Computed values

a hybrid's calculation of manganese's light (HSE06 ΔSCF on r²SCAN+U's structure, scaled to measurement) run on Cl2Mg2S in #164 finished: energy of Mn²⁺'s emission = 1.878 eV
a hybrid's calculation of manganese's light (HSE06 ΔSCF on r²SCAN+U's structure, scaled to measurement) run on 6H-F3MgRb finished: energy of Mn²⁺'s emission = 2.175 eV